Sn3(PO4)F3 [R3] by r²SCAN => ΔHf -2.2 eV/atom
LiMnGeO4 [Imma] by r²SCAN+U => magnetization M 0.0 μB per atom
NaCa2C3H [P4/mbm] by r²SCAN => zz component of the Na electric-field-gradient tensor in its principal axis system -1.56 ×10²¹ V/m², EFG asymmetry parameter η at the Na site 0.00, unsigned quadrupole coupling constant (QCC) of Na 3.92 MHz, frequency of the uppermost Na NQR line 1.96 MHz, zz component of the Ca electric-field-gradient tensor in its principal axis system 1.84 ×10²¹ V/m², EFG asymmetry parameter η at the Ca site 0.65
MnBr2Cl2 [C2/c] by r²SCAN+U+rVV10 shifted to the HSE06 gap => high-frequency dielectric constant 24.1, long-wavelength refractive-index anisotropy 6.269, birefringence value (Δn) at λ = 589 nm 2.534, direct absorption edge (α = 1 μm⁻¹) 0.99 eV, computed onset–gap separation (E_onset − E_gap) 0.03 eV
KNa3Si8 [P6/mmm] by r²SCAN => lowest of the three principal plasma energies 2.33 eV, ωp,mid/ωp,max (principal values) 1, solar-weighted absorptance of a planar surface 51 %, luminous transmittance in daylight (10 nm film) 85 %, negative of the ratio of the real to the imaginary part of the permittivity at 633 nm 0.00, optical reflectivity at a wavelength of 633 nm 39 %
Ba2Au3Sn4Ge [P-4m2] by r²SCAN (remark: metallic, and in good metals electrons carry most of the heat) => ratio of bulk to shear moduli (K/G) 3.06, longitudinal speed of sound 3.16 km s⁻¹, transverse sound velocity 1.51 km s⁻¹, vm 1.70 km s⁻¹, Debye characteristic temperature 169 K, theoretical minimum κL 0.39 W m⁻¹ K⁻¹
K2Si2O5 [P21/c] by r²SCAN => average volume per atom 16 Å³ per atom [lab value: K2Si2O5 (Cc): volume 15.15 Å³/atom (150 K, diffraction)]
CsBiGeS4 [P2_1/c] by r²SCAN+rVV10 => ratio of bulk to shear moduli (K/G) 1.58, longitudinal speed of sound 2.90 km s⁻¹, transverse sound velocity 1.70 km s⁻¹, vm 1.89 km s⁻¹, Debye characteristic temperature 184 K, theoretical minimum κL 0.38 W m⁻¹ K⁻¹
LaCuZn2Si [Imm2] by GGA-PBEsol => average volume per atom 18 Å³ per atom
MnZrF8 [C2] by r²SCAN+U => mass density 3.75 g/cm3, energy relative to competing phases 67 meV/atom
TaRu3AlZn [I4/mmm] by r²SCAN+SOC => ΔHf -0.5 eV/atom
Na6O(SO4)2 [Fm-3m] by r²SCAN (remark: without LO-TO splitting) => highest phonon wavenumber at q = 0 (without LO–TO splitting) 1132 cm^-1
LiAlSi [F-43m] by r²SCAN (remark: without LO-TO splitting) => highest phonon wavenumber at q = 0 (without LO–TO splitting) 375 cm^-1
La2Ru2Al [Cmce] by r²SCAN => interband imaginary permittivity ε″ at 3 eV 19, interband imaginary permittivity ε″ at 5 eV 7.0
AgGeTaO5 [C2/c] by r²SCAN => elastic stiffness constant C11 97.0 GPa, elastic stiffness constant C12 93.9 GPa, elastic stiffness constant C13 58.6 GPa, elastic stiffness constant C22 234 GPa, elastic stiffness constant C23 96.2 GPa, elastic stiffness constant C33 220 GPa
CuAl0.5Ga0.5Te2 [I-42d], random solid solution by HSE06 => computed Eg^SOC 1.55 eV, computed bowing constant of the band gap 0.46 eV [lab value: CuAl0.5Ga0.5Te2 (alloy, I-42d): band gap 1.65 eV (film, optical absorption)]